r2SCAN+rVV10 gives K3MgCuBiO6 (space group C2) a maximum local spin moment of 0.672 μB.

r2SCAN+D3(BJ)-ATM gives Ta_Te in tetragonal Fr4 O5 Te1 (space group I4) (1 in 4) (remark: doubtful: the cell's symmetry or starting geometry may have kept it from a lower structure) a maximum local spin moment of 0.255 μB.

rev-vdW-DF2 gives a (11-20)-oriented surface of trigonal rubidium sodium manganese hydride (Rb₂NaMnH₆) (space group P-3m1) (11.9 Å film) a maximum local spin moment of 2.169 μB.

PBEsol predicts that tetragonal manganese molybdenum oxide (MnMoO₄) (space group P4/nbm) (on the lattice of CaMoO4) has a maximum local spin moment of 4.522 μB and a median energy of optical excitations of 5.474 eV.

PBEsol predicts that tetragonal Cl1 N1 U1 (space group P4/nmm) (+1% uniaxial strain along [001]) has a maximum local spin moment of 1.547 μB, a strain energy per atom of 0.112 meV atom⁻¹ and a uniaxial stress (tension positive) of 0.353 GPa.

r2SCAN+SOC gives rhombohedral H12 Mn1 O9 Te1 (space group R3) (at 3 GPa) a maximum local spin moment of 4.595 μB and a max. abs. orbital moment on a single atom of 0.001 μB.

vdW-DF-cx gives orthorhombic magnesium vanadium oxide (MgV₂O₅) (space group Cmcm) a maximum local spin moment of 0.990 μB.

LDA gives trigonal ruthenium silver fluoride (RuAgF₆) (space group P-31c) a maximum local spin moment of 1.869 μB.

OFR2 predicts that S_Br× in monoclinic Bi2 Br1 S4 Sc1 (space group C2/m) (48-atom cell) (remark: doubtful: differences from other cells or methods may come from unequal k-meshes, smearings or other settings) has a maximum local spin moment of 0.554 μB.

HSE06 gives rhombohedral copper ruthenium bromide (Cu₂RuBr₆) (space group R-3) a maximum local spin moment of 0.860 μB.

rev-vdW-DF2 gives AmOBr (space group P4/nmm) a maximum local spin moment of 6.010 μB.

PBEsol+SOC gives monoclinic barium iridium oxide (Ba₃IrO₆) (space group C2/m) (-1.2% biaxial strain in the (010) plane) a maximum local spin moment of 1.193 μB and a max. abs. orbital moment on a single atom of 0.113 μB.

AM05 predicts that monoclinic Au1 C16 Si15 (space group Cm) (remark: doubtful: the moment doesn't fit the electron count, so bands are partly filled on this k-mesh) has a maximum local spin moment of 0.508 μB.

PBE+U gives Li6Mn5SbO12 (space group C2/m) a maximum local spin moment of 4.590 μB.

r2SCAN+rVV10 predicts that alpha-BiFeO₃ has a maximum local spin moment of 3.874 μB. Experiment gives BiFeO3 (R3c) an ordered moment of 3.7 μB (perovskite, for Fe, neutron diffraction).

r2SCAN predicts that GdNbO4 (space group I41/a) (+2.4% biaxial strain in the (001) plane, other dimensions held) has a maximum local spin moment of 6.753 μB.

TM gives a nanosheet of Cu1 O4 S1 a maximum local spin moment of 0.626 μB.

r2SCAN predicts that tetragonal As1 Ca2 Ni1 O6 (space group I4/m) has a maximum local spin moment of 1.300 μB.

PBEsol gives monoclinic calcium manganese sulfide (Ca₂MnS₃) (space group C2/m) (at 2 GPa) a maximum local spin moment of 4.181 μB.

HSE06 predicts that tetragonal strontium manganese antimonide (SrMnSb₂) (space group P4/nmm) (-0.75% biaxial strain in the (001) plane) has a maximum local spin moment of 4.435 μB. In experiments on unstrained SrMnSb2 (orthorhombic Pnma), the ordered moment is 4 μB (single crystal, for Mn, 80 K, single-crystal neutron diffraction).

HSE06 predicts that monoclinic Fe1 P1 S4 (space group C2/m) (on the lattice of FePSe4) has a maximum local spin moment of 1.349 μB.

LDA predicts that rhombohedral cesium chromium telluride (CsCrTe₂) (space group R3m) has a maximum local spin moment of 3.013 μB.

HSE06 gives tetragonal sodium gallium vanadium oxide (NaGaVO₄) (space group I-4) a maximum local spin moment of 0.799 μB.

SOGGA predicts that a (0001)-oriented surface of trigonal barium nickel fluoride (Ba₂NiF₆) (space group P-3m1) (9.0 Å film) has a maximum local spin moment of 1.641 μB.